Simulation summary

- C2N2Te (space group Cmce): LDA volume 20 Å³ per atom
- Ag2MgF5 (space group Pbcn): r2SCAN volume 14 Å³ per atom
- Ga4SnO8 (space group C2/m): HSE06 volume 12 Å³ per atom
- SrCoRuO6 (space group P312): r2SCAN+U volume 13 Å³ per atom
- Sm3TaO7 (space group Cmcm): r2SCAN volume 14 Å³ per atom
- Ag2MnTeO6 (space group R3): PBEsol volume 12 Å³ per atom
- TbCrB4 (space group Pbam): r2SCAN volume 10 Å³ per atom
- CrRh (space group Pmma), at 2 GPa: HSE06 volume 12 Å³ per atom
- Ge9Sn (space group I-4), -1.6% (001) biaxial strain: PBEsol volume 24 Å³ per atom
- C10H14O3S2 (space group P2_1): r2SCAN+rVV10 volume 9 Å³ per atom
- Li3Al2RhO6 (space group C2/m): r2SCAN volume 8 Å³ per atom
- tetragonal indium monotelluride (space group I4/mcm), -1.6% (100) biaxial strain: BEEF-vdW volume 35 Å³ per atom; vs experiment: unstrained InTe (Fm-3m): volume 29.22 Å³/atom (diffraction)
- zinc blende gallium nitride, under uniaxial strain of +1.5% in the [111] direction: TM volume 12 Å³ per atom; vs experiment: unstrained GaN (P63mc): volume 11.52 Å³/atom (diffraction)
- SrLa2AlThN3 (space group I4mm): r2SCAN volume 22 Å³ per atom
- SbAsO4 (space group C2/c): r2SCAN+rVV10 volume 12 Å³ per atom; vs experiment: SbAsO4 (P21/m): volume 14.65 Å³/atom (diffraction)
- BaY2O2 (space group I4/mmm): r2SCAN+rVV10 volume 29 Å³ per atom
- Sc6Pt5Ag (space group Immm): r2SCAN volume 18 Å³ per atom
- Al3NPAs (space group Imm2), at 5 GPa: LDA volume 16 Å³ per atom
- AuP2 (space group Cmmm): r2SCAN volume 19 Å³ per atom
- TiTa2Sb (space group Ama2): PBEsol volume 18 Å³ per atom
- Ta3C (space group C2/m): r2SCAN volume 15 Å³ per atom
- Sr3Pd7Ag2 (space group R-3m): r2SCAN volume 20 Å³ per atom
- La2AuZnSi2 (space group P-6m2): PET-OMAD-S (machine-learned potential) volume 22 Å³ per atom
- YRuCu (space group Cmcm): r2SCAN volume 18 Å³ per atom
- RbInBr2 (space group Pnma): HSE06+D3 volume 36 Å³ per atom
- Pt4Ni2Pd3 (space group Immm): PBEsol volume 14 Å³ per atom
- MoTaAlC (space group P-6m2): PBEsol volume 14 Å³ per atom
- ZrCo2Pt (space group P4/mmm): r2SCAN volume 14 Å³ per atom
- SnSi5 (space group I-4m2): PBEsol volume 22 Å³ per atom
- InSnBi (space group F-43m): r2SCAN+rVV10 volume 33 Å³ per atom
- RuRhZnGe (space group F-43m): r2SCAN volume 13 Å³ per atom
- ScNi4Ga8 (space group I4/mmm): r2SCAN volume 14 Å³ per atom